{"formula": "VNi2Al", "sg": "#123", "xc": "r2SCAN+rVV10", "calculated band gap [eV]": 0.00, "measured": "VNi2Al (Heusler, Fm-3m): band gap 0 eV (a metal, no gap)"}
{"formula": "TbAsSe", "sg": "#62", "xc": "DFT (r2SCAN)", "remark": "without LO-TO splitting", "highest zone-center phonon [cm⁻¹]": 202}
{"formula": "MgCu2", "sg": "#227", "xc": "DFT (r2SCAN)", "plasma energy [eV]": 7.7, "root mean square Fermi speed [×10⁶ m/s]": 0.93, "coupling weighted logarithmic mean phonon energy [meV]": 17, "coupling weighted root mean square phonon energy [meV]": 20, "lambda times mean square phonon energy [meV²]": 100, "phonon energy below which half of lambda lies [meV]": 18}
{"formula": "Fe3IrP2", "sg": "Pmc21", "xc": "DFT (r2SCAN)", "elastic constant (C11) [GPa]": 349, "elastic constant (C12) [GPa]": 125, "elastic constant (C13) [GPa]": 159, "elastic constant (C22) [GPa]": 405, "elastic constant (C23) [GPa]": 183, "elastic constant (C33) [GPa]": 319}
{"formula": "InBr", "sg": "Cmcm", "xc": "vdW-DF3-opt2", "lattice constant a [Å]": 4.488, "lattice constant b [Å]": 12.277, "lattice constant c [Å]": 4.604, "measured": "a = 4.46, b = 12.39, c = 4.73 Å (diffraction, on the paper's own axes)"}
{"formula": "Sr3Mg2Cu2Sb4", "sg": "#164", "case": "electron transport", "xc": "r2SCAN with spin–orbit coupling", "remark": "The undoped crystal's own electrons and holes change the coefficient by 10 μV/K or more up to 10¹⁹ per cm³ at 600 K and up to 10²⁰ at 900 K, and the second set's often at heavier doping and lower temperature too. Those values, of which some even have their sign reversed, hang on the gap, and on giving electrons and holes the same relaxation time. r2SCAN usually makes a gap too narrow. HSE06 gives these bands a gap of 0.60 eV", "Seebeck coefficient at 300 K (doping 1e+18 per cm³) [μV/K]": -540, "Seebeck coefficient at 300 K (doping 1e+19 per cm³) [μV/K]": -344, "Seebeck coefficient at 300 K (doping 1e+20 per cm³) [μV/K]": -158, "Seebeck coefficient at 300 K (doping 1e+21 per cm³) [μV/K]": -54}
{"formula": "alpha-SnS", "xc": "r2SCAN+rVV10 shifted to the HSE06 gap", "calculated onset above band gap [eV]": 0.38, "onset of direct absorption at 10 per μm [eV]": 2.10, "direct absorption at 589 nm [per μm]": 10, "efficiency of an ideal solar cell 0.5 μm thick by direct absorption [%]": 21.5}
{"formula": "Zr2AuAl2", "sg": "#12", "xc": "DFT (r2SCAN)", "nearest neighbours (Au–Al) [Å]": 2.50, "nearest neighbours (Zr–Al) [Å]": 2.85}
{"formula": "LaCr2Fe2Al8", "sg": "#69", "xc": "DFT (r2SCAN)", "density [g/cm³]": 4.54, "energy above competing phases [meV/atom]": 34, "cohesive energy [eV/atom]": 4.06, "states at Fermi level [per eV per atom]": 0.32}
{"formula": "MgPd6Si4", "sg": "P-6m2", "xc": "DFT (r2SCAN)", "mean Bader charge (Mg) [e]": 1.64, "mean Bader charge (Pd) [e]": -0.62, "mean Bader charge (Si) [e]": 0.51}
{"formula": "YZr on amorphous SiO2", "xc": "r2SCAN with HSE06 band edges", "remark": "a learned potential made the glass; doubtful", "hole barrier [eV]": 6.103}
{"formula": "C2H10N2O5", "sg": "P21212", "xc": "rVV10", "hole mass (harmonic mean over directions) [m_e]": 4.369}
{"formula": "InSb(110) contacted by NiAl(110)", "xc": "r2SCAN+rVV10 with HSE06 band edges", "remark": "this method failed a lab check: a barrier's change between two metals on one substrate", "electron barrier [eV]": -0.27, "hole barrier [eV]": 0.35}
{"formula": "MnFeGa2", "sg": "#123", "xc": "r2SCAN+DMFT at 600 K with a fixed double counting", "magnetic ions' share of the states at the poorer edge of the gap by DMFT, taken as 0 if there is no gap or a wide band sets it [%]": 0.00}
{"formula": "Y2FeSbO7", "sg": "#74", "xc": "r2SCAN+U and HSE06", "strongest infrared line [cm-1]": 394, "strongest infrared line's intensity [km/mol]": 1580, "total infrared intensity [km/mol]": 9782, "highest polar longitudinal frequency [cm-1]": 778}
{"formula": "Ca2MgPAs (1 1 0)", "sg": "#36", "case": "thickness t = 12.2 Å", "xc": "r2SCAN+rVV10", "surface electron affinity [eV]": 2.09}
{"formula": "a-Si0.41Al0.38Ca0.21Ox", "xc": "r2SCAN+rVV10", "remark": "a learned potential made the glass", "electronic dielectric constant": 2.56, "static dielectric constant": 7.28}
{"formula": "RuIr4Ga5", "sg": "#123", "xc": "DFT (r2SCAN)", "nearest neighbours (Ru–Ga) [Å]": 2.57, "nearest neighbours (Ir–Ga) [Å]": 2.59}
{"formula": "MgNb2O6", "sg": "C2/m", "xc": "DFT (r2SCAN)", "volume [Å³ per atom]": 12.4, "measured": "MgNb2O6 (Pbcn): volume 11.31 Å³/atom (diffraction)"}
{"formula": "C7H14ClN10NdO6", "sg": "#2", "xc": "r2SCAN+rVV10", "remark": "4f levels left out", "energy above hull [meV/atom]": 209, "density [g/cm³]": 2.29}
{"formula": "Ti3SnN", "sg": "#63", "xc": "hybrid DFT (HSE06)", "density of states within about 0.2 eV of the Fermi level [states/eV per atom]": 0.415}
{"formula": "Zn3Al", "sg": "C2/m", "xc": "DFT (r2SCAN)", "lowest optical phonon at the zone centre (negative if imaginary) [cm⁻¹]": 83.49}
{"formula": "Sc4MgAu5", "sg": "#123", "xc": "DFT (r2SCAN)", "mean Bader charge (Sc) [e]": 1.66, "mean Bader charge (Mg) [e]": 1.59, "mean Bader charge (Au) [e]": -1.65}
{"formula": "Mg2PtO4", "sg": "#65", "xc": "TASK", "calculated smallest direct gap [eV]": 2.756}